HSE06 hybrid DFT predicts that monoclinic Zr(C2O4)(OH)2 (C2/c) has an electronic part of the relative permittivity (ε_el) of 2.99, an index of refraction of 1.73, an optical birefringence of 0.202, a reflectance in the transparent region below the gap of 0.071 and an electronic polarizability of 10.6 Å³ per formula unit. HSE06 hybrid DFT gives rock-salt NaF (Fm-3m) (on the r2SCAN structure) (remark: on the structure from r²SCAN) an electronic part of the relative permittivity (ε_el) of 1.78. Experiment gives it an electronic permittivity of 1.74. r²SCAN+U and HSE06 predicts that monoclinic FeNbO4 (P2/c) has an electronic part of the relative permittivity (ε_el) of 5.56, an ε_ionic of 23.9, an index of refraction of 2.36, an optical birefringence of 0.146, a reflectance in the transparent region below the gap of 0.164 and an electronic polarizability of 9.45 Å³ per formula unit. r2SCAN meta-GGA predicts that Li2SrGeS4 (I-42m) has an electronic part of the relative permittivity (ε_el) of 4.54, an ε_ionic of 4.59, an index of refraction of 2.13, an optical birefringence of 0.010, a reflectance in the transparent region below the gap of 0.130 and an electronic polarizability of 21.8 Å³ per formula unit. r²SCAN and r²SCAN+rVV10 predicts that rhombohedral LaMg3Sb3 (R-3) has an electronic part of the relative permittivity (ε_el) of 10.5, an ε_ionic of 7.31, an index of refraction of 3.25, an optical birefringence of 0.184, a reflectance in the transparent region below the gap of 0.280 and an electronic polarizability of 39.2 Å³ per formula unit. HSE06 hybrid DFT predicts that tetragonal ReGaSi (P4/nmm) has an electronic part of the relative permittivity (ε_el) of 17.8, an index of refraction of 4.22, an optical birefringence of 0.285, a reflectance in the transparent region below the gap of 0.380 and an electronic polarizability of 8.27 Å³ per formula unit. r²SCAN and HSE06 predicts that monoclinic RuP3O9 (C2/c) (remark: has imaginary modes) has an electronic part of the relative permittivity (ε_el) of 2.97, an index of refraction of 1.72, an optical birefringence of 0.018, a reflectance in the transparent region below the gap of 0.070, an electronic polarizability of 15.3 Å³ per formula unit and a highest polar LO phonon frequency of 1307 cm^-1. r2SCAN meta-GGA predicts that hexagonal MoN2 (P63/mmc) has an electronic part of the relative permittivity (ε_el) of 15.9, an ε_ionic of 0.04, an index of refraction of 3.99, an optical birefringence of 0.566, a reflectance in the transparent region below the gap of 0.359 and an electronic polarizability of 5.63 Å³ per formula unit. HSE06 hybrid DFT gives orthorhombic PbLa2Ti4O12 (Amm2) an electronic part of the relative permittivity (ε_el) of 5.38, a min. optical phonon freq. (Γ point) of 42 cm^-1 and a highest optical phonon frequency for q → 0 including the nonanalytic term of 849 cm^-1. HSE06 hybrid DFT predicts that monoclinic C16H14K2N6O5 (C2) has an electronic part of the relative permittivity (ε_el) of 2.62, an index of refraction of 1.62, an optical birefringence of 0.129, a reflectance in the transparent region below the gap of 0.056 and an electronic polarizability of 37.1 Å³ per formula unit. r2SCAN meta-GGA gives monoclinic LiDyP4O12 (C2/c) an electronic part of the relative permittivity (ε_el) of 2.61, an ε_ionic of 3.61, an index of refraction of 1.62, an optical birefringence of 0.020, a reflectance in the transparent region below the gap of 0.055 and an electronic polarizability of 18.4 Å³ per formula unit. HSE06 hybrid DFT gives α-Si3N4 an electronic part of the relative permittivity (ε_el) of 3.94, an index of refraction of 1.99, an optical birefringence of 0.012, a reflectance in the transparent region below the gap of 0.109 and an electronic polarizability of 8.64 Å³ per formula unit. When it is measured, the refractive index is 2.1 (α, single crystal). When Si3N4 (amorphous) is measured, the electronic permittivity is 4.2.